We ran r2SCAN+rVV10 with HSE06 band edges on Be on B's site in K3BAs2 [C2/c] (remark: further charges may be stable) and found that its zero phonon line (electron capture at charge 0) is 1.16 eV, its relaxation energy (electron capture at charge 0) is 0.28 eV, its mean phonon energy (electron capture at charge 0) is 20 meV, its lower bound on the Huang Rhys factor (electron capture at charge 0) is 13.9, its classical barrier to nonradiative capture (electron capture at charge 0) is 0.69 eV and its emission peak if radiative (electron capture at charge 0) is 0.88 eV.

We ran MACE-MPA-0 (machine-learned potential) on FePbGe [P4/mbm] and found that its volume is 18.9 Å³/atom.

We ran r2SCAN on Fe3Ge2 [R-3m, No. 166] and found that its nearest neighbours (Fe–Fe) is 2.48 Å and its nearest neighbours (Fe–Ge) is 2.49 Å.

When manganous oxide [I-4m2, No. 119] is calculated with HSE06, the computed band gap is 1.77 eV. Experiment gives MnO (Fm-3m) a band gap of 3.6 eV.

When KAg3Se2 [C2/m] is calculated with r2SCAN, the formation energy is -0.51 eV/atom.

We ran r2SCAN+rVV10 on C4H16Cl4CuN2O2 [C2/c, No. 15] and found that its computed band gap is 1.22 eV.

When TlBiS2 [R-3m] is calculated with HSE06, the computed band gap is 0.83 eV. In the lab, TlBiS2 (R-3m) shows a band gap of 0.4 eV.

We ran r2SCAN with HSE06 band edges on substitutional selenium on the phosphorus site in Ca3Ge2P4 [P21/c, No. 14] (at (0.0, 0.56, 0.75), Wyckoff 4e, for the growth condition that minimizes the defect's E_f) and found that its formation energy with Fermi level at valence band top (charge +1) is 0.12 eV and its formation energy with Fermi level at valence band top (charge -1) is 2.72 eV.

When Li2WO6Te [P21/c, No. 14] (structure from r2SCAN relaxation) is calculated with HSE06, the computed band gap is 4.92 eV.

When substitutional nitrogen on the oxygen site in CaGe4O9 [C2, No. 5] (under growth conditions most conducive to the defect, on the 2a site at (0, 0.23, 0)) is calculated with r2SCAN with HSE06 band edges, the formation energy with Fermi level at valence band top (charge +2) is 0.11 eV, the formation energy with Fermi level at valence band top (charge 0) is 2.80 eV and the formation energy with Fermi level at valence band top (charge -1) is 5.31 eV.

We ran r2SCAN on VRhSi [Pnma] and found that its bulk modulus is 188 GPa.

We ran r2SCAN on double perovskite IrYSr2O6 [Fm-3m, No. 225] and found that its Curie temperature is 215 K, its mean field temperature is 302 K, its Curie Weiss temperature is 302 K and its magnon bandwidth is 133 meV.

When substitutional calcium on the silicon site in 4H-carborundum (Wyckoff position 2a (0, 0, 0)) is calculated with r2SCAN with HSE06 band edges, the emission width at 300 K (hole capture at charge -2) is 0.35 eV.

We ran HSE06 on substitutional fluorine on the oxygen site in V3IrO9 [C2/c, No. 15] (8f site, fractional coordinates 0.1, 0.39, 0.91) (remark: further charges may be stable) and found that its transition level above valence band (+1/0) is 0.50 eV.

We ran r2SCAN on YTaIr2Sb2 [Pmn21] and found that its field gradient Vzz (Y) is -2.28 ×10²¹ V/m², its field gradient's asymmetry (Y) is 0.41, its field gradient Vzz (Ta) is 2.74 ×10²¹ V/m², its quadrupole coupling size (Ta) is 210 MHz and its highest NQR line (Ta) is 44.3 MHz.

We ran r2SCAN on RuBa4O6 [I4/mmm, No. 139] and found that its volume is 17.5 Å³/atom.

We ran LDA on Rh2Ru4NbTa [P4/mmm, No. 123] and found that its density of states within about 0.2 eV of the Fermi level is 0.922 states/eV per atom.

When UCeK2N4 [P2/m, No. 10] is calculated with r2SCAN shifted to the HSE06 gap + SOC, the refractive index at 589 nm (nearly perpendicular to the ab plane) is 2.17, the refractive index at 589 nm (along b) is 2.70 and the refractive index at 589 nm (at 4° from a) is 2.80.

We ran r2SCAN+rVV10 on H8Co3P2O12 [P21/c, No. 14] and found that its largest spin moment on one atom is 2.650 μB.

When a missing aluminum atom in AlGa3Sb4 [P-43m, No. 215] (Δμ at the growth limit of lowest defect ΔH_f) is calculated with r2SCAN+rVV10 with HSE06 band edges (remark: further charges may be stable), the formation energy with Fermi level at valence band top (charge +1) is 2.72 eV, the formation energy with Fermi level at valence band top (charge -1) is 2.62 eV, the formation energy with Fermi level at valence band top (charge -2) is 2.92 eV and the formation energy with Fermi level at valence band top (charge -3) is 3.41 eV.

We ran r2SCAN+U on CuB2O4 [I41/amd] and found that its largest atomic moment is 0.70 μB, its magnetisation is 0.00 T and its lead of parallel spins over the best other order is -55 meV per magnetic atom.

We ran r2SCAN on Pu2AgLi3Se6 [C2/m, No. 12] and found that its hole mass (along b) is 1.1 m_e, its hole mass (at 12° from a) is 1.4 m_e and its hole mass (at 12° from the normal to the ab plane) is 8.4 m_e.

When a barium-on-zinc antisite in Bi2ZnBa2 [Ibam, No. 72] (Δμ at the growth limit of lowest defect ΔH_f) is calculated with r2SCAN+rVV10 with HSE06 band edges, the formation energy with Fermi level at valence band top (charge 0) is 1.76 eV.

When hcp hafnium metal [P63/mmc, No. 194] is calculated with OFR2, the lattice constant a is 3.172 Å and the lattice constant c is 5.012 Å. In experiments on Hf (P63/mmc), a = 3.197, c = 5.057 Å (alpha, close-packed hexagonal).

We ran r2SCAN+rVV10 on fcc Pt (100) on tetragonal SrMoO4 (001) and found that its shortest distance across is 2.11 Å and its interface dipole is 1.46 eV.

We ran r2SCAN on Zn6Au5Ir [C2/m, No. 12] and found that its plasma frequency is 6.13 eV, its rms Fermi velocity is 9.07 ×10⁵ m/s, its resistivity times mean free path is 12.8 ×10⁻¹⁶ Ω m², its lowest plasma frequency is 5.43 eV, its highest plasma frequency is 7.21 eV and its resistivity times mean free path along best axis is 9.73 ×10⁻¹⁶ Ω m².

When CuCaF4 [Cmc21, No. 36] is calculated with r2SCAN, the hole mass (along c) is 16 m_e.

When TiSe2 [R-3m] is calculated with optB88-vdW (remark: without LO-TO splitting), the highest zone-center phonon is 283 cm-1.

We ran vdW-DF3-opt2 on Sr10Si10O [C2/m, No. 12] and found that its density of states within about 0.4 eV of the Fermi level is 0.332 states/eV per atom.

When Cr2Sr3O8 [C2, No. 5] is calculated with r2SCAN+U, the magnetic moment is 0.15 μB/atom. When Cr2Sr3O8 (monoclinic, orbitally ordered, C2/c) is measured, the saturation moment per atom is 0.1515 μB (single crystal, in a saturating field, 1.5 K, pulsed high-field magnetisation).

We ran r2SCAN on MgMnTiS4 [Imma] (at 300 K) (remark: metallic, and in good metals electrons carry most of the heat; the lattice part leaves out scattering by electrons, so may be too high) and found that its lattice thermal conductivity (a) is 3.0 W/(m K), its lattice thermal conductivity (b) is 2.5 W/(m K) and its lattice thermal conductivity (c) is 2.6 W/(m K).

When Ni2CaP2 [I4/mmm, No. 139] is calculated with r2SCAN, the permittivity at 633 nm (ε1) is 1.5 and the permittivity at 633 nm (ε2) is 11.